Simulation summary

| formula | symmetry | theory | coefficient of the T-linear term in the electronic heat capacity [mJ/(mol K²)] | experimental value |
|---|---|---|---|---|
| Al3CoIr2Ti3 | P-62m | PBEsol+DMFT | 20.124 | - |
| Heusler GaNbNi2 | - | PBEsol+DMFT | 6.084 | Sommerfeld coefficient 6.48 mJ/(mol K²) |